compound & space group & system & theory & calculated band gap [eV] & lab value \\
\hline
C6N6O3 & P6_3/m, #176 & at 2 GPa & r2SCAN+D3(BJ) & 2.35 & - \\
Ag2S & Cmcm, #63 & start: r²SCAN & GW (G₀W₀@r2SCAN) & 1.94 & Ag2S (P21/c): band gap = 0.92 eV (powder, diffuse reflectance spectroscopy) \\
BeInAlSeS3 & P1, #1 & - & RS-DDH & 3.35 & - \\
Ba2CuCr2F14 & C2/c & - & hybrid DFT (HSE06) & 2.09 & - \\
NaPS2 & C2/c, #15 & - & DSH & 2.38 & - \\
ScTe & P4/nmm, #129 & - & hybrid DFT (HSE06) & 0.00 & - \\
Ga2GeS4 & C2/m, #12 & - & hybrid DFT (HSE06) & 0.61 & - \\
Eu7H12Cl2 & P-6, #174 & - & hybrid DFT (HSE06) & 2.33 & - \\
Li2Pb3Br8 & C2/m & - & hybrid DFT (HSE06) & 3.74 & - \\
Gd2UHfO8 & Pmm2, #25 & - & hybrid DFT (HSE06) & 2.58 & - \\
MgZrCo4 & F-43m, #216 & - & hybrid DFT (HSE06) & 0.00 & - \\
C18H12F4 & P-1, #2 & - & HSE06+D3 & 2.30 & - \\